{"compound": "wurtzite AlAs", "space_group": "P6₃mc", "method": "PBE0@PBE", "theoretical smallest direct gap [eV]": 3.142, "lab value": "AlAs (zinc blende, F-43m): smallest direct gap 3.03 eV (300 K)"}
{"compound": "Hg₂Cd₄S₃Se₃", "space_group": "P3m1", "system": "(0001)-plane biaxial strain: +1.6%", "method": "B3LYP", "theoretical smallest direct gap [eV]": 1.202}
{"compound": "In₃GaS₄", "space_group": "Cm", "system": "ε_biax = +2% in the (100) plane, all other strains zero", "method": "TPSSh", "theoretical smallest direct gap [eV]": 1.258}
{"compound": "C₁₁H₂₀N₂S₃", "space_group": "P1", "method": "M06-2X", "theoretical smallest direct gap [eV]": 6.062}
{"compound": "GaAlSeS", "system": "2D slab, parallel bilayer, Se-on-S stacking", "method": "r²SCAN-L", "theoretical smallest direct gap [eV]": 2.334}
{"compound": "LaH₂I", "space_group": "P3̄m1", "system": "2D slab, 2 monolayers", "method": "LDA (VWN)", "theoretical smallest direct gap [eV]": 2.404}
{"compound": "Zr₂TiS₃H₃Br₃", "space_group": "Cm", "method": "rVV10", "theoretical smallest direct gap [eV]": 1.509}
{"compound": "LuGa3Al2P6", "space_group": "P3m1", "method": "DD-r²SCANH", "theoretical smallest direct gap [eV]": 2.354}
{"compound": "Al₂BAs₃", "space_group": "P3m1", "system": "uniaxial [0001] strain of -0.5%", "method": "HSEsol", "theoretical smallest direct gap [eV]": 1.168}
{"compound": "MgSb₂O₆", "space_group": "P3̄1m", "method": "HSE06 hybrid DFT", "theoretical smallest direct gap [eV]": 4.340, "shear modulus (Hill average) [GPa]": 68.89, "Young's modulus (Hill average) [GPa]": 175.4, "elastic constant C11 [GPa]": 308.4, "elastic constant C12 [GPa]": 133.2, "elastic constant C13 [GPa]": 58.32, "lab value": "MgSb2O6 (P42/mnm): optical gap 4.3 eV (powder, optical)"}
{"compound": "scheelite-type HfSiO4", "space_group": "I41/a", "method": "HSE06 hybrid DFT", "theoretical smallest direct gap [eV]": 6.806}
{"compound": "BeCdSn₂SbAs₃", "space_group": "Cm", "system": "ε_biax = -3.6% in the (001) plane, all other strains zero", "method": "HSE06 hybrid DFT", "theoretical smallest direct gap [eV]": 0.596}